Simulation summary

According to r²SCAN, Ba2CaY2C3 [P-1] has a maximum atomic magnetic moment μ_max of 0.07 μ_B, a net magnetization of 0.00 T and an abs(P(E_F)) of 0.00 %. According to r2SCAN+U, WReO4 (tungsten rhenium oxide) [P21212] has a maximum atomic magnetic moment μ_max of 0.57 μ_B, a net magnetization of 0.00 T and an energy of the lowest non-ferromagnetic order relative to the ferromagnetic state of -49 meV per magnetic atom. At the r2SCAN+rVV10 level, K8Ti9Te18 (potassium titanium telluride) [Cm] (remark: the magnetic order is undecided) shows a maximum atomic magnetic moment μ_max of 0.92 μ_B, a net magnetization of 0.09 T, an abs(P(E_F)) of 100 % and an energy of the lowest non-ferromagnetic order relative to the ferromagnetic state of 0.0 meV per magnetic atom. According to r2SCAN+rVV10, AgCdCr2V2Se8 [Imm2] has a maximum atomic magnetic moment μ_max of 2.96 μ_B, a net magnetization of 0.34 T, an abs(P(E_F)) of 86 % and an energy of the lowest non-ferromagnetic order relative to the ferromagnetic state of 23 meV per magnetic atom. At the r²SCAN level, VFeSb (vanadium iron antimonide) [F-43m] shows a maximum atomic magnetic moment μ_max of 1.81 μ_B, a net magnetization of 0.00 T and an abs(P(E_F)) of 97 %. According to r²SCAN, intermetallic HoFe6Al6 [Immm] (remark: 4f moments left out; the magnetic order is undecided) has a maximum atomic magnetic moment μ_max of 2.33 μ_B, a net magnetization of 0.77 T, an abs(P(E_F)) of 0.00 % and an energy of the lowest non-ferromagnetic order relative to the ferromagnetic state of 3.4 meV per magnetic atom. In experiments on HoFe6Al6 (alloy, I4/mmm), the saturation moment per atom is 0 μB (4.2 K, magnetization). According to r²SCAN, CuBaAs2O7 [P21/c] has a maximum atomic magnetic moment μ_max of 0.69 μ_B, a net magnetization of 0.00 T and an energy of the lowest non-ferromagnetic order relative to the ferromagnetic state of -3 meV per magnetic atom.